Computed values

| Crystal | Symmetry | System | Theory | Remark | Result |
|---|---|---|---|---|---|
| β-Al2TiO5 | Cmcm | Cl_O defect, Wyckoff site 8f, x = 0, y = 0.04, z = 0.62, optimal growth conditions for forming this defect | r2SCAN with HSE06 band edges | - | formation energy with Fermi level at valence band top (charge +1) -1.03 eV; formation energy with Fermi level at valence band top (charge 0) 2.84 eV |
| Cu2GaBTe3Se | P1 | - | r²SCAN | - | volume 23.1 Å³/atom |
| YZnPb | P63/mmc | -0.75% biaxial strain in the (11-20) plane | r²SCAN | - | strain normal to the (11-20) plane 0.494 % |
| MgZrSe3 | P2_1/m | at a temperature of 600 K | r2SCAN+rVV10 | - | frequency below which heat is carried in 100 nm grains (50%) 49 cm-1; frequency below which heat is carried in 100 nm grains (90%) 128 cm-1 |
| C14H16ClNO2 | P2_1 | - | r2SCAN+rVV10 | - | electrons per atom (filled shells, N 2p) 3.4; band centre from the valence band top (filled shells, N 2p) -4.39 eV; electrons per atom (filled shells, Cl 3p) 5.1; band centre from the valence band top (filled shells, Cl 3p) -2.76 eV |
| Ti3Rh5Al4 | Pmm2 | same cell size and shape as Ti3Co5Al4 | BEEF-vdW | - | density of states within about 0.4 eV of the Fermi level 0.557 states/eV per atom |
| Ni5Pd | Pmmn | - | r²SCAN | - | electrons per atom (filled shells, Ni 3d) 8.8; band centre from the Fermi level (filled shells, Ni 3d) -2.28 eV; electrons per atom (filled shells, Pd 4d) 9.3; band centre from the Fermi level (filled shells, Pd 4d) -3.80 eV |
| Pt5S8Se2 | P-3m1 | +2% uniaxial strain along [1-100] | r2SCAN+D3(BJ) | - | calculated band gap 0.38 eV |
| BiPS4 | Ibca | - | r2SCAN+rVV10 shifted to the HSE06 gap | - | refractive index at long wavelengths 2.77; electronic permittivity 7.65; refractive index at 589 nm 3.06; birefringence at long wavelengths 0.028; birefringence at 589 nm 0.062; onset of direct absorption at 1 per μm 2.45 eV |
| Li4CoF7 | Imm2 | - | r2SCAN+U | - | volume 11.7 Å³/atom |
| wurtzite CdO | - | (10-10) surface, on: cation | r²SCAN | with the H2O and NH3 split | adsorption energy of H2O on a metal or metalloid ion less that of NH3 -0.20 eV |
| CsTl | Fddd | - | r2SCAN shifted to the HSE06 gap | - | refractive index at 589 nm (along a) 2.94; refractive index at 589 nm (along b) 2.47; refractive index at 589 nm (along c) 2.65 |
| Pt/BAs(001) contact | - | - | r2SCAN with HSE06 band edges | this method failed a lab check: a barrier's change between two contacts on one III–V crystal; this method failed a lab check: a barrier's change between two nitrides or other such compounds on Si or Ge | electron barrier 1.41 eV; hole barrier 0.356 eV |
| ZrSSe/SnS heterobilayer | - | - | r2SCAN+rVV10 | unreliable, as it has next to no gap | binding energy 17.86 meV/Å²; spacing 3.296 Å; interface dipole 0.344 eV |
| Rb3ScCl6 | Fm-3m | holes | HSE06 + SOC | - | Seebeck coefficient at 300 K (doping 1e+18 per cm³) 750 μV/K; Seebeck coefficient at 300 K (doping 1e+19 per cm³) 551 μV/K; Seebeck coefficient at 300 K (doping 1e+20 per cm³) 354 μV/K; Seebeck coefficient at 300 K (doping 1e+21 per cm³) 157 μV/K |
| In/AlP(001) contact | - | - | r2SCAN with HSE06 band edges | this method failed a lab check: a barrier's change between two contacts on one III–V crystal; this method failed a lab check: a barrier's change between two nitrides or other such compounds on Si or Ge | electron barrier 0.99 eV; hole barrier 1.27 eV |
| KEuPSe4 | Pnma | - | r2SCAN+rVV10 | - | magnetisation 0.41 T |
| Ba3ScCo2O9 | P-3m1 | - | CHGNet 0.3.0 (machine-learned potential) | - | volume 13.4 Å³/atom |
| C12H10N4O6 | C2/c | - | r2SCAN+rVV10 | - | mean Bader basin volume (C) 9.3 Å³; mean Bader basin volume (H) 5.8 Å³; mean Bader basin volume (O) 16.0 Å³; mean Bader basin volume (N) 7.9 Å³ |
| Tl3OsBr7 | P1 | - | r2SCAN+rVV10 | - | hole mass (at 21° from the normal to the bc plane) 3.6 m_e; hole mass (at 24° from b) 4.7 m_e; hole mass (at 18° from [1−11]) 10 m_e |
| BaPd2Ge | Pmmn | - | r²SCAN | - | elastic constant (C11) 129 GPa; elastic constant (C12) 43.9 GPa; elastic constant (C13) 37.1 GPa; elastic constant (C22) 91.1 GPa; elastic constant (C23) 42.9 GPa; elastic constant (C33) 82.8 GPa |
| F-43m ZnS(110) on P-4m2 Si3Ge(112) [diamond structure (110)], fit 4 | - | - | r2SCAN+rVV10 | this method missed its lab check | valence offset (film less substrate) -1.72 eV; conduction offset (film less substrate) 0.53 eV |
| Mg2CuGa6 | C2/m | - | r²SCAN | - | field gradient Vzz (Mg) 0.82 ×10²¹ V/m²; field gradient's asymmetry (Mg) 0.22; quadrupole coupling size (Mg) 3.94 MHz; highest NQR line (Mg) 1.17 MHz; field gradient Vzz (Cu) -0.91 ×10²¹ V/m²; field gradient's asymmetry (Cu) 0.04 |
| MgTiCl6 | R-3 | - | r²SCAN | - | formation energy -1.87 eV/atom |
| K2MgMo2O8·2H2O | P-1 | - | a hybrid's calculation of manganese's light (HSE06 ΔSCF on r2SCAN+U's structure, scaled to measurement) | - | energy of Mn²⁺'s emission 1.647 eV |
| SrCaN2 | C2/m | - | r²SCAN | - | rms displacement at 298 K (Sr, a) 0.099 Å; rms displacement at 298 K (Sr, b) 0.087 Å; rms displacement at 298 K (Sr, c) 0.092 Å; rms displacement at 298 K (Ca, a) 0.100 Å; rms displacement at 298 K (Ca, b) 0.090 Å; rms displacement at 298 K (Ca, c) 0.086 Å |
| CdSnGe2O7 | Imma | - | HSE06 | - | lattice constant a 6.653 Å; lattice constant b 7.021 Å; lattice constant c 9.896 Å |
| NiRuSi2 | P2_1 | - | r²SCAN | - | colour CIELAB (L*) 74; colour CIELAB (a*) -3; colour CIELAB (b*) 1; colour CIELAB (C*) 3 |
| TaCuSn | P6_3/mmc | - | PET-OMAD-S (machine-learned potential) | - | formation energy 0.08 eV/atom |
| P3121 BaZnO2(01-12) on F-43m GaAs(110) | - | - | r2SCAN+rVV10 | - | work of separation 1.35 J/m²; shortest distance across 1.91 Å; interface dipole -0.966 eV |
| Ga7N2As3Sb2 | R3m | at 0.5 GPa | PBEsol | - | volume 20.7 Å³/atom |
| amorphous Si2N2O | - | holes trapped by the film itself, mean over sites | HSE06 | this method missed its lab check in oxides; a learned potential made the glass | vertical level above valence band (charge +2 to +1) 3.78 eV; vertical level below conduction band (charge +2 to +1) 1.03 eV; vertical level above valence band (charge +1 to 0) 1.60 eV; vertical level below conduction band (charge +1 to 0) 3.09 eV |